Computed values

GaCrTaO$_{6}$ (P4$_{2}$nm, No. 102) was studied in r²SCAN, where its volume equals 10 Å3/atom.
Within r2SCAN with spin–orbit coupling, LaFeNi$_{4}$ (P$\bar{6}$m2, No. 187) is found to have a MAE density of -1.19 MJ/m³, a magnetic anisotropy energy (MAE) of -0.16 meV per magnetic atom and a spin-only magnetisation of 0.57 T.
Within r2SCAN+rVV10 shifted to the HSE06 gap, CaBi$_{2}$S$_{4}$ (Cmcm, No. 63) is found to have a refractive index extrapolated to infinite wavelength of 3.25, a high-frequency relative permittivity of 10.5, an index of refraction at 589 nm of 3.91, a birefringence in the long-wavelength limit of 0.226, a birefringence at 589 nm of 0.584 and a lowest photon energy with direct absorption coefficient α$_{dir}$ ≥ 1 μm⁻¹ of 1.89 eV.
Within r²SCAN, Sc$_{6}$Ru$_{7}$Al$_{16}$ (Fm$\bar{3}$m, No. 225) is found to have a lightness in the CIE L*a*b* color space of 76, a redness (a*) of -2, a CIELAB b* (+ yellow, − blue) of 7 and a C* value in CIELAB color space of 8.
BaGeS$_{3}$ (P2$_{1}$/c, No. 14) was studied in r2SCAN+rVV10, where its volume equals 26 Å3/atom.
UAgSb$_{2}$ (P4/nmm, No. 129) was studied in PBEsol+SOC, where its density of states within about 0.2 eV of the Fermi energy equals 1.574 states/eV per atom, its highest spin moment of any atom equals 1.898 μB and its maximum absolute m$_{orb}$ over all atomic sites equals 2.733 μB.
Sr$_{2}$BiVO$_{6}$ (Cmc2$_{1}$, No. 36) was studied in HSE, where its computed bandgap equals 4.2 eV.
Within r²SCAN, Cs$_{2}$KGdF$_{6}$ (I4/m, No. 87) is found to have a hole effective mass in the ab plane of 22 m_e and a hole effective mass along [001] of 25 m_e.
UCoGa (P$\bar{6}$2m, No. 189) (+1.6% biaxial strain in the (0001) plane) was studied in DFT-LDA, where its density of states within about 0.2 eV of the Fermi energy equals 1.562 states/eV per atom, its spin polarization near E$_{F}$ equals 51.01 % and its highest spin moment of any atom equals 0.951 μB.
The (001) surface of AgCuIn2Te4 (I-4) (ending in half a plane of Te over CuIn, from the bulk band edges) was studied in HSE, where its conduction band minimum below the vacuum level equals 3.8 eV.
Within HSE, Ba$_{3}$SiO$_{5}$ (I4/mcm, No. 140) is found to have a volume of 17 Å3/atom. In the lab, it shows a volume of 16.62 Å³/atom (diffraction).
WMo$_{2}$Te$_{6}$ (P3m1, No. 156) was studied in HSE, where its high-frequency relative permittivity equals 13.6, its index of refraction equals 3.68, its optical birefringence equals 1.555, its reflectance in the transparent region below the gap equals 0.328 and its electronic contribution to the polarizability equals 46.1 Å³ per formula unit.
Li$_{2}$NaTaS$_{4}$ (P$\bar{4}$2m, No. 111) (+4.5% biaxial strain in the (001) plane) was studied in r²SCAN, where its perpendicular strain ε$_{⊥}$ along the (001) normal equals -0.452 %.
Within r²SCAN, Zr6P2O (C2/m) is found to have an imaginary part of the dielectric constant due to interband transitions at 0.5 eV of 63, an imaginary part of the dielectric constant due to interband transitions at 0.75 eV of 45, an imaginary part of the dielectric constant due to interband transitions at 1 eV of 32, an imaginary part of the dielectric constant due to interband transitions at 1.25 eV of 28, an imaginary part of the dielectric constant due to interband transitions at 1.5 eV of 24 and an imaginary part of the dielectric constant due to interband transitions at 2 eV of 21.
Within r²SCAN, Ba$_{2}$PdTeO$_{6}$ (C2/m, No. 12) is found to have a paramagnetic Curie temperature θ$_{p}$ of -71 K.
Within r2SCAN+U, CoIn$_{2}$SnO$_{6}$ (R3, No. 146) is found to have a constant-volume specific heat (Cv, 298 K) of 0.389 J g⁻¹ K⁻¹.